Computed values

| Crystal | Symmetry | Case | experiment | Method | Remark | Result |
|---|---|---|---|---|---|---|
| MgIrLi2 | I4/mmm, tetragonal | - | - | HSE03 | doubtful | D(E) averaged from about 0.2 eV below to about 0.2 eV above EF 0.336 states/eV per atom; average electron speed at the Fermi level 7.191 10⁵ m/s |
| LaAl | Cmcm | - | - | PET-OMat (a learned potential that was trained on PBE), at its own relaxed structure and not DFT's | - | ΔHf -0.41 eV/atom |
| Ag2InGaTe4 | I-4 | Mg on In's site | - | HSE06 | - | (0/−1) defect level above the top of the valence band 0.04 eV; (0/−1) defect level below the bottom of the conduction band 1.09 eV |
| Cs2Np2VSe6 | C2/m, monoclinic | - | - | r2SCAN+rVV10 | - | spin splitting between the valence band edges 1.10 eV; opposite-spin conduction band edge above the CBM 1.02 eV |
| CaSF | I4/mmm, tetragonal | - | - | HSE06 | - | calculated Eg 3.14 eV |
| La3Cr2N6 | I4/mmm, tetragonal | FM | - | r2SCAN | - | V/N 13.5 Å³/atom |
| BaLaCuTe3 | Pnma, orthorhombic | - | - | r2SCAN+rVV10 | - | ∂Eg/∂p -38.0 meV/GPa; calculated band-gap deformation potential dE_g/d ln V 1.40 eV; calculated change in the smallest direct energy gap per unit volumetric strain 1.40 eV; bulk modulus 36.7 GPa |
| BaRuAs | P4/nmm, tetragonal | - | - | PBEsol | - | c33 25.41 GPa; c44 7.05 GPa; direction-averaged Drude plasma frequency 2.372 eV; ħω_p,ab 2.443 eV; bare c-axis plasma frequency ωp,c 2.221 eV; ⟨ρλ⟩ (orientational average) 26.60 10⁻¹⁶ Ω m² |
| Cu3WO5 | Amm2, orthorhombic | - | - | r2SCAN+U | - | largest local moment 0.56 μ_B; magnetization 0.00 T; ferromagnetic stabilization energy relative to the lowest competing magnetic order -15 meV per magnetic atom |
| ScPt7Ge2 | I4/mmm, tetragonal | - | - | r2SCAN | - | N_3d(EF) of Sc in states/(eV·Sc atom) 0.15; N_5d(EF) of Pt in states/(eV·Pt atom) 0.22; N_4s(EF) of Ge in states/(eV·Ge atom) 0.044; N_4p(EF) of Ge in states/(eV·Ge atom) 0.20 |
| V3C2 | R-3m, rhombohedral | - | - | r2SCAN | - | density ρ 5.84 g/cm^3; energy above the convex hull of competing phases 21 meV per atom; atomisation energy per atom 6.45 eV/atom; DOS(EF) 0.47 per eV per atom |
| BaSr2AlO4F | I4/mcm, tetragonal | - | - | r2SCAN+U, at the ground state's structure | - | predicted Ce³⁺ 5d level position below the host CBM 1.50 eV |
| Ba2Pd5Bi3 | Ibam, orthorhombic | - | - | r2SCAN+rVV10 | - | calculated Eg 0.00 eV |
| PbCu3TeO7 | Pnma, orthorhombic | - | volume = 12.23 Å³/atom (diffraction) | r2SCAN | - | V/N 12.3 Å³/atom |
| Ni4Cu3Si | I4/mmm, tetragonal | - | - | r2SCAN | - | reflectance at 450 nm 54 %; reflectance at 550 nm 60 %; reflectance at 633 nm 64 %; reflectance at 650 nm 65 % |
| Hf4ZnGa | I422, tetragonal | - | - | r2SCAN | - | ΔHf -0.29 eV/atom |
| BaGa4O7 | Pmn2_1, orthorhombic | Ni incorporated on the Ga sublattice, Wyckoff site 4b, x = 0.25, y = 0.19, z = 0.48 | - | r2SCAN with HSE06 band edges | - | unpaired electron count at charge +3 0.00; unpaired electron count at charge 0 3; unpaired electron count at charge -1 2 |
| TiNbPd | P-3m1, trigonal | - | - | r2SCAN | - | N_3d(EF) of Ti in states/(eV·Ti atom) 1.05; N_4d(EF) of Nb in states/(eV·Nb atom) 0.77; N_4d(EF) of Pd in states/(eV·Pd atom) 0.23 |
| Nb4RhPt3 | P4/mmm, tetragonal | - | - | r2SCAN | - | second-order elastic constant C11 445 GPa; second-order elastic constant C12 111 GPa; second-order elastic constant C13 166 GPa; second-order elastic constant C33 435 GPa; second-order elastic constant C44 142 GPa; second-order elastic constant C66 43.1 GPa |
| Tl2MgCrF6 | I4/mmm, tetragonal | - | - | r2SCAN+U | - | ΔHf -2.74 eV/atom |
| ordered Mg0.2Hg0.8S | I-4m2, tetragonal | - | - | r2SCAN+rVV10 | - | zz component of the Mg electric-field-gradient tensor in its principal axis system 0.66 ×10²¹ V/m²; Mg quadrupolar asymmetry parameter ηQ 0.00; size of the Mg NMR quadrupolar coupling CQ 3.17 MHz; Mg NQR frequency ν_NQR (highest line) 0.952 MHz |
| Y0.125Gd0.875VO3 | Pnma, orthorhombic | random solid solution | - | r2SCAN+U | - | mixing enthalpy 0.3 meV per atom; symmetric Margules parameter W 0.015 eV per shared site; net spin magnetic moment per atom 0.82 μB/atom; density ρ 7.15 g/cm^3; relative excess volume V^E/V_Vegard 0.0 % |
| Y2Mo4O15 | P2_1/c, monoclinic | - | - | r2SCAN | - | dω/dP of the highest-frequency phonon 5.4 cm-1/GPa; Grueneisen coefficient of the highest-lying vibrational mode 0.24; minimum mode Grüneisen parameter for frequencies at or above 50 cm-1 -1.4; B 43 GPa |
| W6Fe7 | R-3m, rhombohedral | - | - | r2SCAN | - | incompressibility 218 GPa |
| Lu2Co15Ru2 | P6_3/mmc, hexagonal | - | - | r2SCAN | - | incompressibility 173 GPa |
| LiCrSnS4 | Imma, orthorhombic | at a temperature of 600 K | - | r2SCAN | - | intragrain lattice thermal conductivity along a for a grain size of 100 nm 3.3 W m-1 K-1; intragrain lattice thermal conductivity along b for a grain size of 100 nm 3.1 W m-1 K-1; intragranular κ_lat along the c axis (grain size 100 nm) 2.7 W m-1 K-1 |
| Sr3Ga2P4 | C2/c, monoclinic | Fe incorporated on the Ga sublattice, at the allowed chemical potentials that minimize its formation energy | - | r2SCAN with HSE06 band edges | - | formation energy for EF in the middle of the band gap 0.67 eV |
| Y6C3OS2 | C2/m, monoclinic | - | - | r2SCAN | - | modulus of elasticity in shear 80.4 GPa; E 196 GPa; Poisson coefficient 0.22; density ρ 5.02 g/cm^3; bulk modulus 115 GPa; universal anisotropy 0.11 |
| TlSrTeBr | R3m, rhombohedral | - | - | r2SCAN+rVV10 | - | exfoliation energy 17.3 meV/Å^2; exfoliation energy 80 meV per atom; work function difference ΔΦ between the two faces of the monolayer 1.27 eV; layer thickness between outermost atomic planes 5.34 Å |
| Rb2Cd2SSe2(110) surface | C2/m, monoclinic | film 4.1 angstroms in thickness | - | r2SCAN+D3(BJ)-ATM | - | calculated Eg^dir 2.502 eV |
| L10 FePt | P4/mmm | +3% uniaxial strain along [100], other dimensions held | - | HSE06 | - | min. optical phonon freq. at Γ (imag. as negative) 148.4 cm^-1 |
| AuAlS2 | R-3m, rhombohedral | - | - | r2SCAN | - | calculated Eg 2.00 eV |